First-principles data

Calculations on LaYFe2Ge4 (Pm, no. 6) with DFT-r2SCAN yield a volume of 19 Å3/atom.
With DFT-r2SCAN, we obtain for V6NiGe (Pm-3, no. 200) an incompressibility of 200 GPa.
Calculations on the Zr6CN (2-1-12) surface (P-31c, no. 163) (outermost layer 2 Zr, subsurface Zr and, on the other side, outermost layer C, subsurface 2 Zr) with DFT-r2SCAN yield an average surface energy of 1.89 J m⁻² and a mean tensile surface stress τ (in-plane average) of 1.0 N/m.
With DFT-r2SCAN, we obtain for CaIrGaSn (Cmc21, no. 36) an Ir–Ga nearest-neighbor distance of 2.61 Å, an Ir–Sn nearest-neighbor distance of 2.68 Å and a Ca–Ir nearest-neighbor distance of 2.99 Å.
Calculations on the cubic HfRu(100)/orthorhombic Ti6Ge5(110) interface with r2SCAN+rVV10 yield a separation work of 4.23 J m⁻², a d_min (film–substrate) of 2.34 Å and a ΔΦ (HfRu relative to Ti6Ge5) of -0.799 eV.
Calculations on a beryllium monovacancy in Be2SeS (I-42d, no. 122) with r2SCAN with HSE06 band edges (remark: further charges may be stable) yield an unpaired-spin count for q = -1 of 1 and an unpaired-spin count for q = -2 of 0.00.
Calculations on electrons in CaPdTe (P63/mmc) with r2SCAN + SOC (remark: The undoped crystal's own electrons and holes change the coefficient by 10 μV/K or more up to 10¹⁸ per cm³ at 300 K, up to 10¹⁹ at 600 K and up to 10²⁰ at 900 K, and the second set's often at heavier doping and lower temperature too. Those values, of which some even have their sign reversed, hang on the gap, and on giving electrons and holes the same relaxation time. r2SCAN usually makes a gap too narrow. HSE06 gives these bands a gap of 0.14 eV) yield a maximum PF/τ at 300 K of 36 ×10¹⁰ W/(m K² s), a maximum PF/τ at 600 K of 94 ×10¹⁰ W/(m K² s) and a maximum PF/τ at 900 K of 140 ×10¹⁰ W/(m K² s).
Calculations on K2SmPuTe4 (P2/m, no. 10) with r2SCAN+rVV10 yield a net magnetic moment excluding 4f moments of 0.00 μB per formula unit.
Calculations on Cd2SeS (P-4m2) with DFT-r2SCAN yield a magnetic moment of 0.0 μ_B/atom.
With DFT-HSE06, we obtain for C3H6Cl4CuN2O (P21/c, no. 14) a maximum absolute site-projected moment within Cu spheres of 0.70 μ_B.
Calculations on Ca2TiIr3Ge4 (P-4m2, no. 115) with DFT-r2SCAN yield a stiffness coefficient c11 of 145 GPa, a stiffness coefficient c12 of 106 GPa, a stiffness coefficient c13 of 118 GPa, a stiffness coefficient c33 of 190 GPa, a stiffness coefficient c44 of 38.9 GPa and a stiffness coefficient c66 of 38.9 GPa.
Calculations on Fr5CuPoO2 (P4/mmm, no. 123) with r2SCAN+rVV10 yield a V_zz at the Cu nucleus of -10.8 ×10²¹ V/m², an EFG asymmetry parameter η at the Cu site of 0.00, an absolute value of the nuclear quadrupole coupling constant of copper of 57.4 MHz, a highest-frequency Cu NQR line of 28.7 MHz, a V_zz at the Po nucleus of 0.79 ×10²¹ V/m² and an EFG asymmetry parameter η at the Po site of 0.00.
Calculations on barium chromate(V) (C2, no. 5) with r2SCAN+U yield a stiffness coefficient c46 of -7.0 GPa.
With r2SCAN+rVV10 with HSE06 band edges, we obtain for sodalite-type tetracalcium trialuminate (100) grown on cubic sodium chloride (100) a VBO (Ca4Al6O13 − NaCl) of 0.383 eV and a CBO (Ca4Al6O13 − NaCl) of -0.706 eV.
With DFT-r2SCAN, we obtain for NaLiSe (Pnma, no. 62) a heat of formation of -1.4 eV/atom.
With DFT-HSE06, we obtain for Rb3AsTeSeS2 (Pnma, no. 62) a calculated minimum direct energy gap of 2.53 eV, a calculated density of 3.26 g/cm³ and a ΔE vs. competing phases of 28 meV atom⁻¹.
Calculations on C7H7NO2S4 (P21/c) (at 1 GPa) with r2SCAN+D3(BJ) yield a volume of 11 Å3/atom. Measurements on C7H7NO2S4 (P21/c) at ambient pressure find a volume of 11.97 Å³/atom (100 K, diffraction).
With v2-sregTM, we obtain for the (100) surface of BaPd2GaSb (P4/nmm) (4.6 Å film) a density of states within about 0.2 eV of the Fermi energy of 0.523 states/eV per atom.
Calculations on GaSi2Se (P-3m1, no. 164) (temperature: 300) with Boltzmann equation in r2SCAN+rVV10 yield an average lattice thermal conductivity at 300 K from the Boltzmann transport equation with r2SCAN of 21.05 W m-1 K-1, a lattice thermal conductivity along the least conductive direction at 300 K (BTE, r2SCAN) of 0.96 W m-1 K-1, a ratio of the largest to the smallest principal lattice thermal conductivity at 300 K in r2SCAN with van der Waals interactions of 32.5 and a r2SCAN BTE coherent share of κ_lat at 300 K of 0.64 %.
Calculations on YRhAg2 (I4/mmm, no. 139) with DFT-r2SCAN yield an interband part of Im ε(ω) at a photon energy of 3 eV of 14 and an interband part of Im ε(ω) at a photon energy of 5 eV of 6.6.
Calculations on Sr4Pt9Al13 (P-6m2, no. 187) with DFT-r2SCAN yield a Fermi-level DOS projected onto Sr 4d orbitals (per eV per Sr atom) of 0.46, a Fermi-level DOS projected onto Pt 5d orbitals (per eV per Pt atom) of 0.21 and a Fermi-level DOS projected onto Al 3p orbitals (per eV per Al atom) of 0.39.
Calculations on the cubic calcium(111)/cubic thorium dioxide (111) interface with r2SCAN+rVV10 with HSE06 band edges (remark: this method failed a lab check: a barrier's change between two metals on one substrate) yield a Φ_Bn of 1.02 eV and a Φ_Bp of 5.01 eV.
With r2SCAN+rVV10, against HSE06's band edges, we obtain for interstitial H in AgMg2InSe4 (Cm) a deepest defect level measured from the nearest band edge of 0.10 eV, a donor CTL below the CB minimum of 0.10 eV, an acceptor level above the VBM of 1.06 eV and a formation energy of H_i⁺ at the VBM of 0.68 eV.
With DFT-HSE06, we obtain for Cs2LiCaBr5 (Cmc21) a calculated minimum direct energy gap of 5.54 eV, a calculated E_g (with SOC) of 5.42 eV and a calculated smallest direct gap including spin–orbit coupling (SOC) of 5.42 eV.